When TaSb<sub>3</sub>O<sub>8</sub> (Pc) is calculated with r²SCAN, the electron Fröhlich parameter α<sub>e</sub> is 2.03, the stabilisation energy of the electron polaron is 130 meV, the m*<sub>pol</sub> (electron) is 0.88 m₀ and the average energy of the polar longitudinal-optic modes is 63 meV.

We ran GGA-PBEsol on Tl<sub>2</sub>SrP<sub>2</sub> (P6<sub>3</sub>/mmc) (remark: without LO-TO splitting) and found that its highest optical phonon frequency at Γ is 243 cm⁻¹.

When Ag<sub>3</sub>Ca<sub>2</sub>Ge (Fmmm) is calculated with r²SCAN, the imaginary part of the interband dielectric function at 0.5 eV is 54, the imaginary part of the interband dielectric function at 0.75 eV is 40, the imaginary part of the interband dielectric function at 1 eV is 36, the imaginary part of the interband dielectric function at 1.25 eV is 33, the imaginary part of the interband dielectric function at 1.5 eV is 20 and the imaginary part of the interband dielectric function at 2 eV is 11.

When O-site F in Cd<sub>2</sub>P<sub>6</sub>O<sub>17</sub> (P2<sub>1</sub>/c) (site 4e at 0.27 0.01 0.34, in the growth that favours it most) is calculated with r2SCAN with HSE06 band edges (remark: By its imaginary polar vibration the perfect crystal would distort at 0 K, and these numbers are for the undistorted form), the formation energy in the +1 charge state with the Fermi level at the valence band maximum is -2.46 eV and the formation energy in the -1 charge state with the Fermi level at the valence band maximum is 5.89 eV.

We ran HSE on NbSbO<sub>4</sub> (C2/c) and found that its theoretical E<sub>g</sub>^dir is 3.33 eV and its theoretical SOC-corrected band gap is 3.19 eV. Experiment gives NbSbO4 (Pna21) a band gap of 3.1 eV (powder, diffuse reflectance).

We ran r²SCAN on W<sub>2</sub>CuYO<sub>8</sub> (P2/c) and found that its electron Fröhlich parameter α<sub>e</sub> is 4.31, its stabilisation energy of the electron polaron is 190 meV, its valence-band Fröhlich constant is 3.86, its polaron binding energy for holes is 167 meV, its h⁺ polaron eff. mass is 6.9 m₀ and its average energy of the polar longitudinal-optic modes is 41 meV.

When MnSb<sub>2</sub>F<sub>12</sub> (P-1) is calculated with HSE, the max abs(m) in Mn atomic spheres is 4.29 μ_B.

When AgIr4S8 (C2/m) is calculated with r²SCAN, the occupation n_4d per Ag atom is 9.8, the centroid of the occupied Ag 4d PDOS (E<sub>F</sub> = 0) is -3.45 eV, the occupation n_5d per Ir atom is 7.5, the centroid of the occupied Ir 5d PDOS (E<sub>F</sub> = 0) is -3.19 eV, the occupation n_3p per S atom is 4.4 and the centroid of the occupied S 3p PDOS (E<sub>F</sub> = 0) is -4.36 eV.

We ran r²SCAN on Pt<sub>5</sub>ZrAs (P4/mmm) and found that its modulus of rigidity is 52.5 GPa, its tensile modulus is 145 GPa, its Poisson ratio (ν) is 0.38, its crystal density is 16.3 g/cm^3, its bulk modulus B is 202 GPa and its universal anisotropy factor A<sub>U</sub> is 0.45.

We ran r2SCAN shifted to the HSE06 gap on RhCaTeO<sub>6</sub> (P-31c) and found that its theoretical absorption edge offset above E<sub>g</sub> is 0.15 eV, its direct optical absorption onset E<sub>onset</sub> at 10 μm⁻¹ is 1.91 eV, its coefficient of direct absorption for 589 nm light is 29 per μm and its ideal solar conversion efficiency of a 0.5 micron thick PV cell without phonon-assisted absorption is 18.5 %.

We ran r2SCAN+rVV10 with HSE06 band edges on the tetragonal BaHfN<sub>2</sub>(001)/cubic GaAs(100) heterojunction and found that its VBO (BaHfN<sub>2</sub> relative to GaAs) is -0.720 eV and its CBO (BaHfN<sub>2</sub> relative to GaAs) is 0.116 eV.

We ran GGA-PBEsol on SnGe<sub>5</sub>N<sub>8</sub> (F-43m) (+0.8% biaxial strain in the (001) plane) (remark: doubtful) and found that its lattice thermal conductivity κ<sub>L</sub> along c at 300 K is 30.85 W m-1 K-1.